Computed values

orthorhombic AlAg<sub>6</sub>Mg<sub>5</sub> (Immm) was studied in HSE06, where its mean atomic volume equals 18 Å3/atom.
Within r2SCAN+rVV10, PtIr2Te6 (C2/m) is found to have a calculated E<sub>g</sub>^SOC of 0.00 eV.
Mn2Pt3Cu (Pmmm) was studied in r2SCAN, where its elastic stiffness C44 equals 108 GPa, its elastic stiffness C55 equals 64.0 GPa and its elastic stiffness C66 equals 112 GPa.
Within r2SCAN, Sr12Ag6In (Im-3) is found to have a number of interstitial electrons per formula unit of 1.00.
monoclinic AlMn<sub>3</sub>KO<sub>8</sub> (Cm) was studied in r2SCAN+U shifted to the HSE06 gap, where its refractive index for 589 nm light polarised at an angle of 56° to the a-axis equals 2.36, its refractive index (589 nm, 11° from c) equals 2.44 and its b-axis refractive index at 589 nm equals 2.52.
barite-type CsClO<sub>4</sub> was studied in diffusion Monte Carlo on cohesion (with LDA's fixed nodes), where its diffusion Monte Carlo cohesive energy equals 2.80 eV atom⁻¹.
Within r2SCAN, tetragonal Pd<sub>4</sub>Se (P-42<sub>1</sub>c) is found to have an rms vibrational amplitude of palladium along a single axis at T = 0 K of 0.040 angstrom and an rms vibrational amplitude of selenium along a single axis at T = 0 K of 0.039 angstrom.
orthorhombic AgLi<sub>3</sub>S<sub>2</sub> (Ibam) was studied in Boltzmann equation in r2SCAN, where its relative coherence contribution to the lattice thermal conductivity at 300 K (BTE, r2SCAN) equals 9.95 %, its κ<sub>ph</sub> anisotropy ratio (max/min, 300 K, r2SCAN-BTE) equals 1.64, its lowest principal lattice thermal conductivity at 300 K from the phonon Boltzmann equation with r2SCAN force constants equals 2.16 W/mK, its r2SCAN Boltzmann-equation mean phonon linewidth relative to frequency at 300 K equals 3.23 % and its avg. lattice thermal conductivity (LTC) at 300 K with the r2SCAN meta-GGA equals 2.7 W/mK.
Within r2SCAN + SOC, electrons in γ′-GaSe (R-3m) is found to have a S at carrier concentration 1e+18 cm⁻³ and T = 900 K of -587 μV/K, a S at carrier concentration 1e+19 cm⁻³ and T = 900 K of -394 μV/K, a S at carrier concentration 1e+20 cm⁻³ and T = 900 K of -226 μV/K and a S at carrier concentration 1e+21 cm⁻³ and T = 900 K of -106 μV/K.
Within r2SCAN + SOC, rocksalt NaI is found to have a valence-band spin-orbit splitting Δ<sub>SO</sub> of 1.07 eV, a VB spin splitting of 0.00 meV, a coefficient α of the SOC-induced valence-band spin splitting of 0.00 eV Å, a magnitude of the conduction-band spin splitting of 0.00 meV and a spin-splitting parameter α of the conduction band of 0.00 eV Å.
AgInZrSe3 (P21/m) was studied in r2SCAN, where its mean atomic volume equals 26 Å3/atom.
monoclinic Ga<sub>4</sub>Pd<sub>2</sub>Sr<sub>3</sub> (C2/m) was studied in r2SCAN, where its elastic stiffness C44 equals 23.5 GPa, its elastic stiffness C55 equals 13.4 GPa, its elastic stiffness C66 equals 22.0 GPa, its elastic stiffness C15 equals -13.9 GPa, its elastic stiffness C25 equals -4.9 GPa and its elastic stiffness C35 equals -12.5 GPa.
CsBeP (C2/m) was studied in r2SCAN+rVV10, where its energy spacing of the two uppermost valence bands equals 0.18 eV.
Within r2SCAN, Sr3PdPt6B2 (R-3m) is found to have a g(E<sub>F</sub>) of 0.17 per eV per atom.
Within r2SCAN, monoclinic Ca<sub>2</sub>P<sub>2</sub>S<sub>6</sub> (P2<sub>1</sub>/c) is found to have a first-neighbor distance r(P–S) of 2.02 angstrom and a first-neighbor distance r(Ca–S) of 2.88 angstrom.
Within PBEsol with the coupling to phonons, BaPd3Ge (Imma) is found to have an electronic heat capacity coefficient γ<sub>el</sub> of 6.46 mJ/(mol K²).
orthorhombic Zr<sub>2</sub>Ba<sub>3</sub>S<sub>7</sub> (Pnma) was studied in r2SCAN+rVV10, where its calculated E<sub>gap</sub> equals 1.1 eV. In the lab, Zr2Ba3S7 (P42/mnm) shows a band gap of 1.28 eV (single crystal, 295 K, photoluminescence peak).
tetragonal Sn<sub>3</sub>Ca<sub>5</sub>F (I4/mcm) was studied in r2SCAN, where its electric field gradient V<sub>zz</sub> at F equals 0.60 ×10²¹ V/m² and its asymmetry parameter η of the F EFG tensor equals 0.00.
Within r2SCAN, orthorhombic Ru<sub>6</sub>ZrSc<sub>5</sub> (Immm) is found to have a free-carrier plasma frequency of 5.96 eV, a Fermi-surface rms average of v<sub>F</sub> of 6.08 ×10⁵ m/s, an interconnect figure of merit ρλ of 9.20 ×10⁻¹⁶ Ω m², a min. plasma freq. of 5.56 eV, a plasma frequency along the direction where it is highest of 6.60 eV and a resistivity–mean free path product along the best axis of 7.75 ×10⁻¹⁶ Ω m².
Within BSE on r2SCAN, monoclinic CaK<sub>3</sub>HP<sub>2</sub>O<sub>8</sub> (C2/m) is found to have a X-ray linear dichroism (XLD) at the oxygen K edge of 2.05 Mb and a BSE depth of the lowest-energy O K-edge XAS peak below the CBM of 0.3 eV.
Within PBEsol, a tetragonal CrBaO<sub>4</sub>(110) slab (I4<sub>1</sub>/amd) (8.3 Å film) is found to have a specific surface energy of 0.3 J m⁻².
orthorhombic AgEu<sub>4</sub>As (Cmmm) was studied in r2SCAN+D3(BJ), where its spin polarization near E<sub>F</sub> equals 68.94 %, its polycrystalline shear modulus in the Voigt-Reuss-Hill approximation equals 18.44 GPa, its E<sub>Hill</sub> equals 45.02 GPa, its highest spin moment of any atom equals 7.125 μ_B, its VRH Poisson's ratio equals 0.221 and its longitudinal sound velocity v<sub>l</sub> (polycrystalline) equals 2.664 km s⁻¹.
cubic MoZnBa<sub>2</sub>O<sub>6</sub> (Fm-3m) was studied in r2SCAN, where its heat of formation equals -2.6 eV atom⁻¹.
Within r2SCAN+rVV10, amorphous Si50Mg40Li10 oxide (remark: a learned potential made the glass) is found to have an average Born dynamical charge of lithium of 1.06 e, an average Born dynamical charge of magnesium of 2.01 e, an average Born dynamical charge of oxygen of -1.68 e and an average Born dynamical charge of silicon of 3.03 e.